DFT results

| Formula | Symmetry | Case | Method | Remark | Result | experimental value |
|---|---|---|---|---|---|---|
| Ta2Si | Pnma, orthorhombic | neutral Ta monovacancy (9-fold site), Si-rich environment, 24 atoms per supercell | AM05 | doubtful: it includes the strain energy of another functional's geometry | energy of formation 2.97 eV | - |
| NiRuAs | F-43m, cubic | - | r2SCAN | - | unscreened Drude plasma energy 5.68 eV; lowest-energy plasmon 21.16 eV; LSPR quality factor −ε′/ε″ (λ = 633 nm) 0.25; fraction of incident sunlight absorbed by an opaque specimen 41 %; daylight transmittance of a 10 nm film 31 %; absorptive part ε2 of the interband dielectric function averaged from 800 to 2500 nm 28 | - |
| BaB4O7 | Pnma | - | r2SCAN | - | c-axis electron effective mass 1.6 m_0; b-axis electron effective mass 1.7 m_0; electron effective mass along a 3.2 m_0 | - |
| CsBi4Te6 | C2/m | - | r²SCAN+D3 | - | atomic volume 37.1 Å³ per atom | volume 36.49 Å³/atom (293 K, diffraction) |
| Ca2Ni2Sn | Cmmm, orthorhombic | - | HSE06 | - | computed Eg 0.00 eV | - |
| NbO (100) on top of monoclinic Ga2O3 (100) | - | - | r²SCAN+rVV10 | this method failed a lab check: work of separation | work of separation (WoS) 2.59 J m-2 | - |
| CsRbAuH3 | P63/mmc | - | r2SCAN | - | mn* parallel to the (001) plane 1.7 m_0; c-axis electron effective mass 0.37 m_0 | - |
| ScTaMn4 | R3m, rhombohedral | - | r2SCAN | - | density 8.30 g/cc | - |